DFT results

P in place of Si at the interface of NiSi(100) on Si(111), 1.3×10¹⁴ per cm² by DFT-HSE06 (remark: an idealized interface; the same calculation in r2SCAN failed its lab check) => n-SBH shift relative to the undoped interface -0.09 eV
Pd12ZnSb3 (space group P4/mmm) by DFT-r2SCAN (remark: metallic, and in good metals electrons carry most of the heat) => ratio of bulk modulus to shear modulus 3.06, longitudinal sound velocity 4.54 km s⁻¹, v_t 2.17 km s⁻¹, mean sound velocity v_m 2.44 km s⁻¹, characteristic Debye temperature Θ 289 K, minimum lattice thermal conductivity 0.78 W/m-K
MgRhPuO₆ (space group P3̄1c) by r2SCAN+U => magnitude of the Pu spin magnetic moment with spin-orbit coupling 1.29 Bohr magnetons
LaIr2Si2 (space group P4/nmm) by DFT-r2SCAN => calculated electronic band gap 0.00 eV [experiment: band gap 0 eV (a metal, no gap)]